r2SCAN, at 300 K with vibrations gives Co2B (space group I4/mcm) a volume at 300 K with vibrations by r2SCAN of 8.70 Å³ per atom. Experimentally, it has a volume of 8.85 Å³/atom (diffraction).
r2SCAN+rVV10, at 300 K with vibrations predicts that BeZn3S4 (space group I-42m) has a volume at 300 K with vibrations by r2SCAN of 18.13 Å³ per atom.
r2SCAN, at 300 K with vibrations predicts that CaWN2 (space group P21/m) has a volume at 300 K with vibrations by r2SCAN of 11.65 Å³ per atom.